Computed values

Formula	Space group	Case	Method	Result	experiment
Na2LaFe3O9	P-3m1	-	r2SCAN	ρ 5.21 g/cm³; E_coh per atom 4.94 eV atom⁻¹; density of states at the Fermi energy 0.167 per eV per atom	-
hexagonal CsTmS2	P63/mmc	-	r2SCAN+rVV10	ρ 5.50 g/cm³	-
PdBr2	C2/m	-	r2SCAN	ρ 5.02 g/cm³; energy relative to the most stable decomposition products 27 meV atom⁻¹; E_coh per atom 2.66 eV atom⁻¹	PdBr2 (P21/c): density = 5.17 g/cm³ (289 K), cohesive energy = 2.47 eV per atom (heats of formation)
monoclinic Li3V4O8	C2/m	-	r2SCAN+U	ρ 4.10 g/cm³; energy relative to the most stable decomposition products 45 meV atom⁻¹	-
orthorhombic LiHS	Ama2	-	r2SCAN	ρ 1.41 g/cm³; energy relative to the most stable decomposition products -29 meV atom⁻¹; E_coh per atom 3.16 eV atom⁻¹	LiHS (P42/mmc): density = 1.38 g/cm³
orthorhombic Rb2ZrSnTe4	Ama2	-	r2SCAN+rVV10	ρ 5.01 g/cm³; E_coh per atom 3.59 eV atom⁻¹	-
hexagonal CeNi4Cu	P-6m2	-	r2SCAN	ρ 8.91 g/cm³; energy relative to the most stable decomposition products 23 meV atom⁻¹; E_coh per atom 4.66 eV atom⁻¹; density of states at the Fermi energy 1.04 per eV per atom	-
monoclinic Li4Cu2S3	P2/c	no spin	r2SCAN	ρ 2.72 g/cm³; E_coh per atom 3.54 eV atom⁻¹	-
hexagonal PaRu3B2	P6/mmm	-	r2SCAN	ρ 11.81 g/cm³; E_coh per atom 6.87 eV atom⁻¹; density of states at the Fermi energy 0.682 per eV per atom	-
tetragonal ThOSe	P4/nmm	-	r2SCAN	ρ 9.42 g/cm³; energy relative to the most stable decomposition products -98 meV atom⁻¹; E_coh per atom 6.99 eV atom⁻¹	density = 9.49 g/cm³ (PbFCl type, X-ray density, X-ray diffraction)
rhombohedral Zn3PI3	R3m	-	PBE	ρ 4.60 g/cm³; energy relative to the most stable decomposition products 115 meV atom⁻¹; E_coh per atom 1.89 eV atom⁻¹	Zn3PI3 (disordered defect zincblende, F-43m): density = 4.87 g/cm³
hexagonal LuRuGe	P-62m	-	r2SCAN	ρ 11.14 g/cm³; energy relative to the most stable decomposition products -57 meV atom⁻¹; E_coh per atom 5.63 eV atom⁻¹; density of states at the Fermi energy 0.27 per eV per atom	-
tetragonal BaCo2O4	I-4	-	r2SCAN+U	ρ 4.67 g/cm³	-
rhombohedral Pb2GaTaO6	R3	-	PBE	ρ 9.71 g/cm³; energy relative to the most stable decomposition products 48 meV atom⁻¹; E_coh per atom 5.43 eV atom⁻¹	-
tetragonal Rb2LiLaBi2	P-4m2	-	r2SCAN	ρ 4.96 g/cm³; energy relative to the most stable decomposition products 11 meV atom⁻¹; E_coh per atom 2.72 eV atom⁻¹	-
Ruddlesden-Popper Ba2ZrS4	-	-	r2SCAN+rVV10	ρ 4.23 g/cm³; E_coh per atom 5.50 eV atom⁻¹	-
rhombohedral Li4PdH4	R-3m	-	r2SCAN	ρ 2.51 g/cm³; energy relative to the most stable decomposition products 51 meV atom⁻¹; E_coh per atom 2.61 eV atom⁻¹	-
tetragonal PtPb3Bi	P42/mnm	-	r2SCAN+rVV10	ρ 12.60 g/cm³; energy relative to the most stable decomposition products 4 meV atom⁻¹; E_coh per atom 3.75 eV atom⁻¹; density of states at the Fermi energy 0.39 per eV per atom	-
NH4P	P-1	-	r2SCAN+D4	ρ 1.27 g/cm³; energy relative to the most stable decomposition products 108 meV atom⁻¹	-
orthorhombic ZnGeS2	Pnma	-	r2SCAN	ρ 3.85 g/cm³; energy relative to the most stable decomposition products 64 meV atom⁻¹; E_coh per atom 3.39 eV atom⁻¹	-
KMgP	P4/nmm	-	PBEsol	ρ 2.131 g/cm³; average nearest-neighbor distance ⟨d_NN⟩ 2.877 Å; unit cell dimension a 4.422 Å; c-axis lattice parameter 7.523 Å; avg. NN distance at the P site (4 neighbors) 2.625 Å	a = 4.446, c = 7.544 Å
rhombohedral KAu5P2	R3m	-	r2SCAN	ρ 7.82 g/cm³; energy relative to the most stable decomposition products 181 meV atom⁻¹; E_coh per atom 3.17 eV atom⁻¹; density of states at the Fermi energy 0.09 per eV per atom	-
tetragonal K2MgSnTe4	I-42m	-	r2SCAN+rVV10	ρ 4.49 g/cm³; energy relative to the most stable decomposition products -25 meV atom⁻¹; E_coh per atom 3.04 eV atom⁻¹	-
UO2(OH)2	Aea2	-	r2SCAN+rVV10	ρ 6.00 g/cm³; energy relative to the most stable decomposition products 62 meV atom⁻¹; E_coh per atom 5.41 eV atom⁻¹	UO2(OH)2 (β, Pbca): density = 5.73 g/cm³